Simulation summary

Q: What does DFT (r2SCAN) give for Sr₂IrO₄ (I4/mmm)?
A: The bulk modulus is 149 GPa.
In the lab, Sr2IrO4 (I41/acd) shows a bulk modulus of 162 GPa (20 K, synchrotron powder XRD in a diamond anvil cell with helium).

Q: What does r²SCAN+rVV10 give for Mg₂Al₂Te₂Se₃ (P-3m1)?
A: The bulk modulus is 34 GPa.

Task: estimate the r²SCAN+rVV10 result for CsBeI3 (C2/m).
Answer: bulk modulus 12 GPa

Task: estimate the DFT (r2SCAN) result for TlCuHfS₃ (Cmcm).
Answer: bulk modulus 48 GPa

Task: estimate the r²SCAN+rVV10 result for La₈As₃PSe₄ (R-3m).
Answer: bulk modulus 74 GPa

Q: What does DFT (r2SCAN) give for CaNiIn₆ (P4/mmm)?
A: The bulk modulus is 56 GPa.

Task: estimate the r²SCAN+U result for Cs3Mn3V4O16 (P-1).
Answer: bulk modulus 38 GPa

Task: estimate the r²SCAN+rVV10 result for C₂₈H₂₈Br₂Cd₂N₄O₁₀ (P-1).
Answer: bulk modulus 13 GPa

Q: What does r²SCAN+D4 give for CdSb₂I₂ (R-3m)?
A: The bulk modulus is 17 GPa.

Q: What does r²SCAN+U give for Cu₂O (Pn-3m)?
A: The bulk modulus is 120 GPa.
As measured, it has a bulk modulus of 110 GPa (cuprite, 300 K, adiabatic).

Q: What does DFT (r2SCAN) give for SrCuScS₃ (P2₁/m)?
A: The bulk modulus is 65 GPa.

Q: What does DFT (r2SCAN) give for Na2LiBe2H7 (P-421m)?
A: The bulk modulus is 28 GPa.

Task: estimate the DFT (r2SCAN) result for AgAl4 (R-3m).
Answer: bulk modulus 98 GPa

Task: estimate the DFT-PBEsol result for Ta₃Ti₂ (I4/mmm).
Answer: bulk modulus 161 GPa

Q: What does DFT (r2SCAN) give for BaMg₂Zn (Cmcm)?
A: The bulk modulus is 26 GPa.

Q: What does DFT (r2SCAN) give for CaY₂Sn₂ (P4/mbm)?
A: The bulk modulus is 58 GPa.

Q: What does DFT (r2SCAN) give for Zn₂Sn₂As₃N (C2)?
A: The bulk modulus is 75 GPa.

Task: estimate the r²SCAN+rVV10 result for Li₅Sr₂Al₅ (P-6m2).
Answer: bulk modulus 34 GPa

Task: estimate the DFT (r2SCAN) result for AcCdPO (R-3m).
Answer: bulk modulus 82 GPa

Q: What does DFT (r2SCAN) give for Cu₃ScSe₃ (R-3)?
A: The bulk modulus is 71 GPa.

Task: estimate the r²SCAN+rVV10 result for Pb₃O₄ (P2₁/c) (in the Sn₃O₄ lattice).
Answer: bulk modulus 66 GPa

Q: What does DFT (r2SCAN) give for Mo₄MnSiB₂ (I4/mcm)?
A: The bulk modulus is 265 GPa.

Q: What does DFT (r2SCAN) give for Ce₂Rh₃Al (R-3m) (in the La₂Rh₃Al lattice) (remark: doubtful)?
A: The bulk modulus is 82 GPa.

Q: What does r²SCAN+U give for LaCoB₃O₇ (Cmme)?
A: The bulk modulus is 204 GPa.